Simulation summary

formula  symmetry  case  functional  remark  result  experiment
NaPS3  R3c, No. 161  -  r²SCAN  -  formation energy -0.63 eV per atom  -
2H-SiC  P63mc  +2.4% uniaxial strain along [0001], other dimensions held  PET-MAD-S 1.6 (machine-learned potential)  -  energy relative to the unstrained cell 9.033 meV/atom; uniaxial stress, positive in tension 11.49 GPa  -
NaCuS  P6_3/mmc, No. 194  -  r2SCAN+rVV10 with independent particles and HSE06's gap, at long wavelengths  -  long-wave birefringence by independent particles 0.430; long-wave refractive index by independent particles 2.39  -
GaAl2P3  I-4m2, No. 119  under uniaxial strain of +0.8% in the [001] direction  PBEsol  -  lattice constant a 3.854 Å; lattice constant c 16.49 Å; density 2.938 g/cm³; mean distance to the nearest neighbour 2.366 Å; shortest distance from Al to its first shell of neighbours 2.367 Å; longest distance from Al to its first shell of neighbours 2.370 Å  -
Cs2GeTeO6  P-31c, No. 163  -  r2SCAN+rVV10  -  formation energy -1.64 eV per atom  -
YGaN2  P-4m2, No. 115  -  PET-MAD-S 1.6 (machine-learned potential)  -  bulk modulus 140 GPa  -
TaVMoP3  P-6, No. 174  -  PBE+rVV10L  -  formation energy -0.83 eV per atom  -
Lu3S4  Pm-3m, No. 221  -  PBE  -  density 7.05 g/cm³; energy above competing phases 67 meV/atom; cohesive energy 5.44 eV/atom; states at Fermi level 0.19 per eV per atom  -
ordered Ga0.5Al0.5N  R3m, No. 160  +1.6% (0001) biaxial strain  PBE  -  calculated band gap 2.64 eV  -
K2CrCl4  P4/mmm, No. 123  double counting: following, kelvin: 600  PBEsol+DMFT at 600 K, paramagnetic  -  gap of the paramagnet by DMFT 2.1 eV; paramagnet's largest lasting local moment along one axis by DMFT 4.0 μB; largest instantaneous local moment along one axis by DMFT 4.03 μB  -
LiTe3  I4/mmm  -  r2SCAN+rVV10  -  formation energy -0.38 eV per atom  -
La5Lu3Hf8O28  R32  -  r2SCANh  -  formation energy -3.85 eV per atom  -
Li7Zn  P-6m2, No. 187  -  PET-OMAD-S (machine-learned potential)  -  volume 17.6 Å³ per atom  -
InGaO3  R32, No. 155  -  vdW-DF-cx  doubtful  hole mass (harmonic mean over directions) 2.586 m_e  -
TaRhCo2  P4/mmm, No. 123  -  SevenNet-l3i5 (machine-learned potential)  -  bulk modulus 218 GPa  -
cubic perovskite CsCdF3  Pm-3m, No. 221  gap: own, wavelength: 589, thickness: 500  r2SCAN with independent particles and r2SCAN's gap  -  electronic permittivity by independent particles 2.61  -
Fe3(PO4)2F2  C2, No. 5  -  a study of an altermagnet's splitting in HSE06 (with r2SCAN+U's k-mesh correction)  from a coarse k-mesh  mean altermagnetic splitting in HSE06 0.095 eV  -
ordered GaP0.5As0.5  R-3m, No. 166  -  GFN1-xTB (tight binding)  -  elastic constant C44 34.91 GPa; Poisson's ratio (Hill average) 0.327; longitudinal speed of sound in a polycrystal 4.593 km/s; transverse speed of sound in a polycrystal 2.329 km/s; elastic Debye temperature 291.4 K  -
spinel CdIn2O4  Fd-3m, No. 227  -  HSE06  -  calculated band gap 2.53 eV  -
Y2MgRuCl  P4/nmm, No. 129  treated as non-magnetic  r2SCAN+rVV10  -  formation energy -0.86 eV per atom  -
Cs3RbBr4  Pm-3m  -  PBEsol  -  density 3.702 g/cm³; mean distance to the nearest neighbour 3.559 Å; lattice constant a 7.117 Å; mean distance from Rb to its 6 nearest neighbours 3.559 Å; mean distance from Cs to its 6 nearest neighbours 3.559 Å  -
CaTl3  Pm-3m, No. 221  -  PBEsol  -  elastic constant C44 21.46 GPa; Poisson's ratio (Hill average) 0.323; longitudinal speed of sound in a polycrystal 2.473 km/s; transverse speed of sound in a polycrystal 1.264 km/s; elastic Debye temperature 140.8 K  -
(111) TmPt3 surface  Pm-3m, No. 221  -  PET-MAD, on a structure that it relaxed and DFT didn't  -  adsorption energy of O by a learned potential, which relaxed the structure 0.23 eV; adsorption energy of CO by a learned potential, which relaxed the structure -1.88 eV; adsorption energy of O less that of CO by a learned potential, which relaxed the structure 2.12 eV  -
K2LiCoF6  P-3m1, No. 164  -  r2SCAN+U  -  calculated band gap 3.82 eV  -
hcp Y  P6_3/mmc, No. 194  +1.5% equibiaxial strain in (0001), other strain components zero  MEAM (force field)  -  lowest optical phonon at the zone centre (negative if imaginary) 97.23 cm⁻¹  -
TeO2  Fdd2  -  PBE0  -  volume 16.3 Å³ per atom  TeO2 (P41212): volume = 14.66 Å³/atom (diffraction)
BaCaPt  Pnma, No. 62  compare: mixture  PBE  -  volume in PBE 31.21 Å³ per atom; formation energy in PBE -0.691 eV per atom  -
GdPa2Sb3  P6_3/mmc, No. 194  -  PBE  -  largest atomic moment 6.94 μB; magnetisation 0.32 T; size of the spin polarisation at Fermi level 56 %; lead of parallel spins over the best other order 0.0 meV per magnetic atom  -
Mn4FeGe3  P-31m  -  PBE  -  density 7.57 g/cm³; energy above competing phases 27 meV/atom; cohesive energy 4.05 eV/atom; states at Fermi level 0.62 per eV per atom  -
matlockite (PbClF)  P4/nmm  -  HSE06+D3  -  formation energy -1.91 eV per atom  formation enthalpy = -534.7 kJ/mol (298 K)
LaYPd6  P4/mmm, No. 123  -  r²SCAN  -  density 10.08 g/cm³; energy above competing phases 0 meV/atom; cohesive energy 4.93 eV/atom; states at Fermi level 0.26 per eV per atom  -
Dy5Pd2Pb  I4/mcm, No. 140  -  r²SCAN  -  formation energy -0.72 eV per atom  -